LaZn₁₁ (space group #141) by r2SCAN => ΔE_f -0.3 eV atom⁻¹; vs experiment: formation enthalpy -257 kJ/mol (at 298 K, by solution calorimetry in tin)
ordered In₀.₄Ga₀.₆P (space group #44) by r2SCAN => ΔE_f -0.4 eV atom⁻¹
YHfGe₂N₅ (space group #11) by r2SCAN => ΔE_f -0.9 eV atom⁻¹
CoNi₃Si₈ (space group #123) by r2SCAN => ΔE_f -0.4 eV atom⁻¹
Ca2InN (space group Cmcm) by r²SCAN+rVV10 => ΔE_f -0.9 eV atom⁻¹
C14H10N2OS (space group Pc) by r²SCAN+rVV10 => ΔE_f 0.0 eV atom⁻¹
Cs2AuI (space group P4/mmm) by WC => ΔE_f -0.9 eV atom⁻¹
RhₓHf₁₋ₓSn (x = 0.25) (space group #198), random-alloy phase by r2SCAN => ΔE_f -0.3 eV atom⁻¹
BaIr₄In₂Sn₄ (space group #121) by r2SCAN => ΔE_f -0.5 eV atom⁻¹
Ba3ZnNb2O9 (space group P-3m1) by r2SCAN => ΔE_f -3.0 eV atom⁻¹
InAlBi2 (space group I-42d) by r2SCAN => ΔE_f 0.0 eV atom⁻¹
BaIn2Sb4 (space group Pmn21) by r2SCAN => ΔE_f -0.3 eV atom⁻¹
LiZrSe₂ (space group #227) by r2SCAN => ΔE_f -1.5 eV atom⁻¹
HfPd₉In₂ (space group #123) by r2SCAN => ΔE_f -0.6 eV atom⁻¹
BaPtSi₂ (space group #59) by r2SCAN => ΔE_f -0.8 eV atom⁻¹
Hf₃CO₂ (space group #71) by r2SCAN => ΔE_f -2.0 eV atom⁻¹
ZrTiVN₃ (space group #164), P-3m1 order with 33% unlike pairs by SevenNet-0 (machine-learned potential) => ΔE_f -1.4 eV atom⁻¹
Dy₂OSeF₂ (space group #176) by r2SCAN => ΔE_f -3.8 eV atom⁻¹
Cu2HgGeSSe3 (space group Cm) by HSE06 (remark: doubtful: it includes the strain energy of another functional's geometry) => ΔE_f -0.4 eV atom⁻¹
La₃BiThO₄Te (space group #6) by HSE06 => ΔE_f -3.0 eV atom⁻¹
WN (space group #221) by r2SCAN => ΔE_f -0.5 eV atom⁻¹; vs experiment: WN (phase not stated): formation enthalpy -24 kJ/mol
Be₂ZnHgS₄ (space group #111) by PET-OMat-S (machine-learned potential) => ΔE_f -0.7 eV atom⁻¹
Cd15Zn16AlPTe31 (space group Cm) by HSEsol => ΔE_f -0.5 eV atom⁻¹
TaNb₄CN₄ (space group #156) by MACE-MPA-0 (machine-learned potential) => ΔE_f -0.9 eV atom⁻¹